DFT results

| crystal | space group | system | theory | remark | result | experiment |
|---|---|---|---|---|---|---|
| LaRh2O6 | P-31m, No. 162 | T/K = 300 | r²SCAN | - | cubic anharmonic force as a percentage of the harmonic force at classical thermal displacements 16; percentage share of four-phonon interactions in the scattering of heat-conducting phonons 7; coherence contribution to lattice thermal conductivity in percent 4 | - |
| Rb4MnSbCl12 | P4/mmm, No. 123 | - | r2SCAN+U+rVV10 | - | minimum Mn–Cl interatomic distance 2.30 Å; minimum Sb–Cl interatomic distance 2.38 Å; minimum Rb–Cl interatomic distance 3.31 Å | - |
| CaYAgZn | P4mm | - | r²SCAN | - | principal EFG component Vzz at the Ca site -1.05 ×10²¹ V/m²; (Vxx − Vyy)/Vzz at the Ca site 0.00; magnitude of the Ca quadrupole coupling constant 1.04 MHz; maximum calcium nuclear quadrupole resonance (NQR) frequency 0.223 MHz; principal EFG component Vzz at the Y site 1.49 ×10²¹ V/m²; (Vxx − Vyy)/Vzz at the Y site 0.00 | - |
| rock-salt indium monoarsenide | - | - | GFN1-xTB (tight binding) | without LO-TO splitting | highest Γ-point phonon frequency 207 1/cm | InAs (zinc blende, F-43m): highest zone-centre phonon = 217.3 cm⁻¹ (300 K, Raman) |
| CaSc3Rh4 | R-3m | - | r²SCAN | - | CIE L* 76; CIELAB a* 4; yellowness (b*) 24; CIELAB chroma C* 24 | - |
| Ni5O8 | C2/m, No. 12 | T/K = 600 | r2SCAN+U | - | lattice thermal conductivity along the a axis 9.0 W/(m K); lattice thermal conductivity along [010] 20 W/(m K); κL along c 19 W/(m K) | - |
| Mg3NbPd4 | P4/mmm, No. 123 | - | r²SCAN | - | Fermi-level DOS projected onto Nb 4d orbitals (per eV per Nb atom) 1.31; Fermi-level DOS projected onto Pd 4d orbitals (per eV per Pd atom) 0.15 | - |
| Hg2CdTe2Se | Cmc21, No. 36 | electron carriers | HSE06+SOC | - | Seebeck coefficient α for a doping density of 1e+18/cm³ at 600 K -171 μV/K; Seebeck coefficient α for a doping density of 1e+19/cm³ at 600 K -74 μV/K | - |
| Pd7Se2 | P21/c, No. 14 | - | r²SCAN | - | density of states at the Fermi level 0.48 per eV per atom | - |
| VNi3 | I4/mmm, No. 139 | in the TaNi3 lattice | LAK | - | magnetic moment 0.1 Bohr magnetons per atom | - |
| CrAsSe | P213, No. 198 | - | r²SCAN | - | opposite-spin valence band edge below the VBM 0.07 eV; CBM offset between the two spin channels 0.39 eV | - |
| SrNiRuO6 | C2, No. 5 | - | r2SCAN+U | - | magnetic moment 0.2 Bohr magnetons per atom | - |